Computed values

Compound; Space group; System; Theory; Result; experimental value
NbCd3; No. 221; -; r²SCAN; "lowest Γ-point phonon frequency excluding acoustic modes (imaginary reported as negative) 106.7 cm^-1; directionally averaged linear coefficient of thermal expansion (CTE) at 300 K 12.24 ×10⁻⁶ K⁻¹; Grüneisen γ(300 K) 1.877; isobaric heat capacity Cp at T = 300 K 99.84 J/(mol K); third-law entropy at 298.15 K 158.68 J/(mol K)"; -
W2IrPt; Cmmm; -; PET-OMAD-S (machine-learned potential); "lowest Γ-point phonon frequency excluding acoustic modes (imaginary reported as negative) 75.40 cm^-1; directionally averaged linear coefficient of thermal expansion (CTE) at 300 K 6.150 ×10⁻⁶ K⁻¹; Grüneisen γ(300 K) 2.286; isobaric heat capacity Cp at T = 300 K 97.32 J/(mol K); third-law entropy at 298.15 K 146.80 J/(mol K)"; -
GaNbO4; C2/m; -; GGA-PBEsol; "lowest Γ-point phonon frequency excluding acoustic modes (imaginary reported as negative) 106.8 cm^-1; directionally averaged linear coefficient of thermal expansion (CTE) at 300 K 3.529 ×10⁻⁶ K⁻¹; Grüneisen γ(300 K) 0.766; isobaric heat capacity Cp at T = 300 K 112.74 J/(mol K); third-law entropy at 298.15 K 109.62 J/(mol K)"; -
PtPd3; No. 65; -; PET-OMAD-S (machine-learned potential); "lowest Γ-point phonon frequency excluding acoustic modes (imaginary reported as negative) 104.1 cm^-1; directionally averaged linear coefficient of thermal expansion (CTE) at 300 K 11.97 ×10⁻⁶ K⁻¹; Grüneisen γ(300 K) 2.958; isobaric heat capacity Cp at T = 300 K 98.52 J/(mol K); third-law entropy at 298.15 K 144.48 J/(mol K)"; -
WC-type niobium mononitride (NbN); -; at 5 GPa; PET-OMAD-S (machine-learned potential); "lowest Γ-point phonon frequency excluding acoustic modes (imaginary reported as negative) 520.0 cm^-1; directionally averaged linear coefficient of thermal expansion (CTE) at 300 K 5.226 ×10⁻⁶ K⁻¹; CTE perpendicular to c at 300 K 6.018 ×10⁻⁶ K⁻¹; linear expansion coefficient α∥c at 300 K 3.642 ×10⁻⁶ K⁻¹; Grüneisen γ(300 K) 1.693; isobaric heat capacity Cp at T = 300 K 37.34 J/(mol K)"; "NbN (cubic, Fm-3m) at ambient pressure: linear thermal expansion coefficient 10.1 10⁻⁶/K (293 to 1273 K), heat capacity 45 J/(mol K); NbN (phase not stated) at ambient pressure: linear thermal expansion coefficient 10.1 10⁻⁶/K (293 to 543 K)"
InAlPAs; No. 25; -; PET-OMAD-S (machine-learned potential); "lowest Γ-point phonon frequency excluding acoustic modes (imaginary reported as negative) 73.40 cm^-1; directionally averaged linear coefficient of thermal expansion (CTE) at 300 K 3.768 ×10⁻⁶ K⁻¹; Grüneisen γ(300 K) 0.488; isobaric heat capacity Cp at T = 300 K 89.80 J/(mol K); third-law entropy at 298.15 K 122.28 J/(mol K)"; -
SnSiO4; Cmmm; -; PET-OMAD-S (machine-learned potential); "lowest Γ-point phonon frequency excluding acoustic modes (imaginary reported as negative) 141.8 cm^-1; directionally averaged linear coefficient of thermal expansion (CTE) at 300 K 4.463 ×10⁻⁶ K⁻¹; Grüneisen γ(300 K) 1.107; isobaric heat capacity Cp at T = 300 K 102.66 J/(mol K); third-law entropy at 298.15 K 85.32 J/(mol K)"; -
monoclinic hafnia (HfO2); -; at 2 GPa; GGA-PBEsol; "lowest Γ-point phonon frequency excluding acoustic modes (imaginary reported as negative) 127.8 cm^-1; directionally averaged linear coefficient of thermal expansion (CTE) at 300 K 5.264 ×10⁻⁶ K⁻¹; Grüneisen γ(300 K) 1.030; isobaric heat capacity Cp at T = 300 K 56.34 J/(mol K); third-law entropy at 298.15 K 54.30 J/(mol K)"; "HfO2 (P21/c) at ambient pressure: heat capacity 60.3 J/(mol K) (298.15 K, evaluated compilation); HfO2 (monoclinic, P21/c) at ambient pressure: linear thermal expansion coefficient 6.5 10⁻⁶/K (273 to 673 K), standard entropy 14.18 cal/(mol K) (298 K)"
AlAs (aluminum arsenide); No. 136; -; r²SCAN; "lowest Γ-point phonon frequency excluding acoustic modes (imaginary reported as negative) 22.83 cm^-1; directionally averaged linear coefficient of thermal expansion (CTE) at 300 K 3.950 ×10⁻⁶ K⁻¹; isobaric heat capacity Cp at T = 300 K 44.14 J/(mol K); third-law entropy at 298.15 K 54.46 J/(mol K)"; "AlAs (F-43m): linear thermal expansion coefficient 4.28 10⁻⁶/K (300 K, handbook value), heat capacity 46 J/(mol K) (single crystal); AlAs (cubic, F-43m): standard entropy 60.2 J/(mol K) (298 K)"
SrAg2S2; No. 164; -; r²SCAN; "lowest Γ-point phonon frequency excluding acoustic modes (imaginary reported as negative) 63.94 cm^-1; directionally averaged linear coefficient of thermal expansion (CTE) at 300 K 20.60 ×10⁻⁶ K⁻¹; CTE perpendicular to c at 300 K 21.18 ×10⁻⁶ K⁻¹; linear expansion coefficient α∥c at 300 K 19.43 ×10⁻⁶ K⁻¹; Grüneisen γ(300 K) 2.102; isobaric heat capacity Cp at T = 300 K 123.95 J/(mol K)"; -
V3W5; Im-3m; -; PET-OMAD-S (machine-learned potential); "lowest Γ-point phonon frequency excluding acoustic modes (imaginary reported as negative) 144.2 cm^-1; directionally averaged linear coefficient of thermal expansion (CTE) at 300 K 5.689 ×10⁻⁶ K⁻¹; Grüneisen γ(300 K) 1.637; isobaric heat capacity Cp at T = 300 K 186.72 J/(mol K); third-law entropy at 298.15 K 240.56 J/(mol K)"; -
KAuTe; No. 194; -; GGA-PBEsol; "lowest Γ-point phonon frequency excluding acoustic modes (imaginary reported as negative) 29.15 cm^-1; directionally averaged linear coefficient of thermal expansion (CTE) at 300 K 26.43 ×10⁻⁶ K⁻¹; CTE perpendicular to c at 300 K 9.160 ×10⁻⁶ K⁻¹; linear expansion coefficient α∥c at 300 K 60.96 ×10⁻⁶ K⁻¹; Grüneisen γ(300 K) 1.419; isobaric heat capacity Cp at T = 300 K 75.96 J/(mol K)"; -
MgAg2GeS4; No. 111; -; GGA-PBEsol; "lowest Γ-point phonon frequency excluding acoustic modes (imaginary reported as negative) 25.48 cm^-1; directionally averaged linear coefficient of thermal expansion (CTE) at 300 K 2.997 ×10⁻⁶ K⁻¹; Grüneisen γ(300 K) 0.336; isobaric heat capacity Cp at T = 300 K 181.44 J/(mol K); third-law entropy at 298.15 K 273.76 J/(mol K)"; -
CaH2 (calcium hydride); No. 225; -; GGA-PBEsol; "lowest Γ-point phonon frequency excluding acoustic modes (imaginary reported as negative) 695.2 cm^-1; directionally averaged linear coefficient of thermal expansion (CTE) at 300 K 12.85 ×10⁻⁶ K⁻¹; Grüneisen γ(300 K) 1.068; isobaric heat capacity Cp at T = 300 K 39.27 J/(mol K); third-law entropy at 298.15 K 36.15 J/(mol K)"; CaH2 (Pnma): heat capacity 41 J/(mol K) (298.15 K), standard entropy 41.84 J/(mol K)
MgV2O6 (magnesium metavanadate); No. 12; -; GGA-PBEsol; "lowest Γ-point phonon frequency excluding acoustic modes (imaginary reported as negative) 93.68 cm^-1; directionally averaged linear coefficient of thermal expansion (CTE) at 300 K 13.71 ×10⁻⁶ K⁻¹; Grüneisen γ(300 K) 0.456; isobaric heat capacity Cp at T = 300 K 164.07 J/(mol K); third-law entropy at 298.15 K 170.73 J/(mol K)"; heat capacity 39.47 cal/(mol K) (298 K), standard entropy 160.67 J/(mol K) (298 K)
Pt2CdGa; No. 123; -; r²SCAN; "lowest Γ-point phonon frequency excluding acoustic modes (imaginary reported as negative) 58.38 cm^-1; directionally averaged linear coefficient of thermal expansion (CTE) at 300 K 13.61 ×10⁻⁶ K⁻¹; Grüneisen γ(300 K) 2.761; isobaric heat capacity Cp at T = 300 K 100.76 J/(mol K); third-law entropy at 298.15 K 167.04 J/(mol K)"; -
AlNbO4; P2/c; -; GGA-PBEsol; "lowest Γ-point phonon frequency excluding acoustic modes (imaginary reported as negative) 153.8 cm^-1; mean high-frequency relative permittivity 5.046; directionally averaged linear coefficient of thermal expansion (CTE) at 300 K 4.343 ×10⁻⁶ K⁻¹; Grüneisen γ(300 K) 0.903; isobaric heat capacity Cp at T = 300 K 106.32 J/(mol K); third-law entropy at 298.15 K 86.22 J/(mol K)"; AlNbO4 (C2/m): heat capacity 98.88 J/(mol K) (polycrystal, 273 K, DSC)
Mg3N2 (magnesium nitride); No. 194; -; PET-OMAD-S (machine-learned potential); "lowest Γ-point phonon frequency excluding acoustic modes (imaginary reported as negative) 136.2 cm^-1; directionally averaged linear coefficient of thermal expansion (CTE) at 300 K 7.778 ×10⁻⁶ K⁻¹; CTE perpendicular to c at 300 K 8.393 ×10⁻⁶ K⁻¹; linear expansion coefficient α∥c at 300 K 6.548 ×10⁻⁶ K⁻¹; Grüneisen γ(300 K) 1.041; isobaric heat capacity Cp at T = 300 K 95.25 J/(mol K)"; Mg3N2 (Ia-3): linear thermal expansion coefficient 11.4 10⁻⁶/K (film, 100 nm, 300 to 900 K, X-ray diffraction), heat capacity 25 cal/(mol K) (298.15 K)
TaAl; No. 187; -; r²SCAN; "lowest Γ-point phonon frequency excluding acoustic modes (imaginary reported as negative) 175.7 cm^-1; directionally averaged linear coefficient of thermal expansion (CTE) at 300 K 6.515 ×10⁻⁶ K⁻¹; CTE perpendicular to c at 300 K 7.207 ×10⁻⁶ K⁻¹; linear expansion coefficient α∥c at 300 K 5.130 ×10⁻⁶ K⁻¹; Grüneisen γ(300 K) 1.433; isobaric heat capacity Cp at T = 300 K 46.68 J/(mol K)"; TaAl (phase not stated): linear thermal expansion coefficient 11.43 10⁻⁶/K
MgCd2STe2; No. 8; -; PET-OMAD-S (machine-learned potential); "lowest Γ-point phonon frequency excluding acoustic modes (imaginary reported as negative) 37.19 cm^-1; directionally averaged linear coefficient of thermal expansion (CTE) at 300 K 3.863 ×10⁻⁶ K⁻¹; Grüneisen γ(300 K) 0.387; isobaric heat capacity Cp at T = 300 K 142.26 J/(mol K); third-law entropy at 298.15 K 248.94 J/(mol K)"; -
HgSiN2; I-42d; -; GGA-PBEsol; "lowest Γ-point phonon frequency excluding acoustic modes (imaginary reported as negative) 78.63 cm^-1; directionally averaged linear coefficient of thermal expansion (CTE) at 300 K 5.043 ×10⁻⁶ K⁻¹; Grüneisen γ(300 K) 1.194; isobaric heat capacity Cp at T = 300 K 69.24 J/(mol K); third-law entropy at 298.15 K 80.64 J/(mol K)"; -
cinnabar-type mercuric selenide (HgSe); No. 154; -; GGA-PBEsol; "lowest Γ-point phonon frequency excluding acoustic modes (imaginary reported as negative) 25.37 cm^-1; directionally averaged linear coefficient of thermal expansion (CTE) at 300 K 23.34 ×10⁻⁶ K⁻¹; CTE perpendicular to c at 300 K 24.45 ×10⁻⁶ K⁻¹; linear expansion coefficient α∥c at 300 K 21.12 ×10⁻⁶ K⁻¹; Grüneisen γ(300 K) 1.351; isobaric heat capacity Cp at T = 300 K 49.96 J/(mol K)"; "HgSe (F-43m): linear thermal expansion coefficient 5.5 10⁻⁶/K (300 K), Grüneisen parameter 0.17 (high-temperature value, thermal expansion), heat capacity 49.8 J/(mol K) (300 K); HgSe (sphalerite, F-43m): linear thermal expansion coefficient 5.46 10⁻⁶/K (300 K)"
CaPdO3; No. 63; -; PET-OMAD-S (machine-learned potential); "lowest Γ-point phonon frequency excluding acoustic modes (imaginary reported as negative) 131.3 cm^-1; directionally averaged linear coefficient of thermal expansion (CTE) at 300 K 8.861 ×10⁻⁶ K⁻¹; Grüneisen γ(300 K) 1.398; isobaric heat capacity Cp at T = 300 K 97.20 J/(mol K); third-law entropy at 298.15 K 87.35 J/(mol K)"; -
In3PAsSb; No. 156; -; PET-OMAD-S (machine-learned potential); "lowest Γ-point phonon frequency excluding acoustic modes (imaginary reported as negative) 33.07 cm^-1; directionally averaged linear coefficient of thermal expansion (CTE) at 300 K 3.637 ×10⁻⁶ K⁻¹; CTE perpendicular to c at 300 K 4.933 ×10⁻⁶ K⁻¹; linear expansion coefficient α∥c at 300 K 1.046 ×10⁻⁶ K⁻¹; Grüneisen γ(300 K) 0.419; isobaric heat capacity Cp at T = 300 K 141.96 J/(mol K)"; -